formula & method & remark & result & experimental value \\
\hline
a-Sn$_{0.51}$Al$_{0.3}$Ga$_{0.19}$O$_{1.755}$ & r2SCAN+rVV10 & a learned potential made the glass & harmonic c$_V$ at 100 K 0.168 J g⁻¹ K⁻¹; harmonic c$_V$ at 150 K 0.264 J g⁻¹ K⁻¹; harmonic c$_V$ at 200 K 0.342 J g⁻¹ K⁻¹; harmonic c$_V$ at 250 K 0.403 J g⁻¹ K⁻¹; harmonic c$_V$ at 300 K 0.450 J g⁻¹ K⁻¹; harmonic c$_V$ at 400 K 0.510 J g⁻¹ K⁻¹ & - \\
molybdenum & OFR2 & - & orientation-averaged shear modulus G 125 GPa; E$_{iso}$ 326 GPa; orientation-averaged Poisson's ratio 0.305; C$_{11}$ 491 GPa; C$_{12}$ 172 GPa; C$_{13}$ 172 GPa & shear modulus = 122 GPa (bcc), Young's modulus = 329 GPa (wire), Poisson's ratio = 0.293 (bcc), C11 = 460 GPa (bcc, single crystal, 298 K), C12 = 158 GPa (single crystal, 300 K) \\